Simulation summary

SnP₂S₆ in Fdd2 was studied in r2SCAN, of the electrons alone, at long wavelengths, where its birefringence equals 0.404 and its refractive index equals 2.208. IrPtCuBe in P4/nmm was studied in DFT (PBEsol), where its magnetic moment equals 0.00 μB per atom. delafossite LaCuO₂ was studied in r2SCAN+rVV10, from the elastic constants, where its longitudinal sound speed of a polycrystal equals 5.18 km/s, its shear sound speed of a polycrystal equals 2.18 km/s and its Debye temperature from the elastic constants equals 269 K. Within r2SCAN+rVV10, AcBr₃ (actinium tribromide) in P6₃/m is found to have a formation energy of -2.39 eV per atom. Within r2SCAN+rVV10, the cesium gold hydride CsAuH₃ in P4₂/mnm is found to have a volume of 17.7 Å³ per atom. Ge₂Sb₂Te₂Se₃ in P3̄m1 was studied in vdW-DF-cx, where its density equals 6.16 g/cm³ and its states at Fermi level equals 0.00 per eV per atom. Within LAK, the magnesium silver gold antimonide Mg₂AgAuSb₂ in P4̄m2 (remark: doubtful: it includes the strain energy of another functional's geometry) is found to have an energy of mixing from MgAgSb and MgAuSb in the F-43m structure of 2.514 meV/atom. Within DFT (PBEsol), Ca₂Pt₂Al intermetallic in C2/c is found to have a formation energy of -0.97 eV per atom. Within DFT-LDA, CaCN₂ (calcium cyanamide) in R3̄m is found to have a volume of 13.7 Å³ per atom. Experimentally, it has a volume of 14.54 Å³/atom (diffraction). CaAl2Si2-type BaMg₂As₂ was studied in HSE06@PBE, where its theoretical smallest direct gap equals 2.257 eV. Within r2SCAN meta-GGA, TlSrLaCuO₅ in Aem2 is found to have a magnetic moment of 0.00 μB per atom. Within PBE+D4, Ga₅AlN₂P₄ in Cm (under uniaxial strain of -2% in the [010] direction) is found to have a theoretical smallest direct gap of 0.193 eV. Within r2SCAN+D4, C4N4Se in C2/c is found to have a theoretical band gap of 2.69 eV. chalcopyrite copper gallium selenide was studied in HSE06 hybrid DFT, where its theoretical band gap equals 1.41 eV. Experiment gives CuGaSe2 (I-42d) a band gap of 1.7 eV (chalcopyrite). Within DFT-LDA, an isolated sheet of GeIn₂Te₄ in R3̄m (2-layer) is found to have a cleavage energy of 0.23 J/m². LiCa₃SiCl₃ in Pm3̄m was studied in r2SCAN+rVV10, where its lowest optical vibration equals -143 cm⁻¹. the lanthanum magnesium silicide LaMgSi in P4/nmm was studied in r2SCAN meta-GGA, where its formation energy equals -0.58 eV per atom. SrLaFeTcO₆ in Pc was studied in r2SCAN meta-GGA, where its density equals 6.43 g/cm³ and its cohesive energy equals 5.97 eV/atom. Within DFT (PBEsol), K (potassium metal) in Im3̄m is found to have a highest zone-centre vibration of the computed cell of 73.15 cm⁻¹ and a Poisson's ratio (Hill average) of 0.347. In the lab, it shows a Poisson's ratio of 0.352. L12 LuAl₃ in Pm3̄m was studied in r2SCAN+rVV10, where its magnetic moment equals 0.00 μB per atom. Within DFT (PBEsol), the indium aluminum antimonide InAlSb₂ in R3m is found to have an elastic Debye temperature of 230.9 K. SrPb₂(PF₆)F₅ in P1 was studied in HSE06 hybrid DFT, where its theoretical band gap equals 6.02 eV. zinc-blende AlAs in F-43m (+0.75% biaxial strain in the (110) plane) was studied in CHGNet 0.3.0 (machine-learned potential), where its lowest optical phonon at the zone centre (negative if imaginary) equals 189.9 cm⁻¹. Within r2SCAN, from the optical spectrum, TaSeS in P3m1 is found to have a plasma energy of the free electrons of 4.60 eV.